crystal	space group	system	theory	remark	theoretical band gap E_g [eV]	expt.
YAu2Si2	I4/mmm	-	DFT-PBEsol	-	0.00	-
trigonal MoWTeSe3	No. 156	-	r2SCAN+rVV10	-	0.64	-
orthorhombic Rh6AsP3	No. 42	-	vdW-DF-cx	-	0.00	-
Hg4CdAs2I4	P21	-	DFT-HSE06	-	1.63	-
Ag2CuAsS4	Pc	-	DFT-HSE06	-	1.37	-
MnHgTe2	R-3m	(11-20) surface, 5.7 Å film	HSEsol	-	0.00	-
InCuTe2	P-421m	on the lattice of ScCuTe2	TM	-	0.00	unstrained InCuTe2 (I-42d): band gap = 1.06 eV
triclinic Sr2Te3	No. 2	-	r2SCAN+rVV10	-	0.95	-
β-yttrium disilicate	-	(100) biaxial strain, ε = +0.75%	vdW-DF3-opt2	-	4.72	-
trigonal WSnSSe3	No. 156	-	r2SCAN+rVV10	-	0.00	-
AgCd2InS4	I-42m	-	DFT-HSE06	-	1.76	-
tetragonal AgLiRuSc3	No. 139	-	DFT-r2SCAN	-	0.00	-
cubic WS3 (tungsten trisulfide)	No. 221	-	DFT-HSE06	-	0.00	-
triclinic TaN2F4	No. 2	uniaxial [001] strain of -1.5%	MVS	-	0.00	-
tetragonal HfLu2N2S2	No. 139	-	DFT-PBEsol	-	0.60	-
orthorhombic In4Ni2Tb5	No. 55	-	DFT-r2SCAN	4f levels left out	0.00	-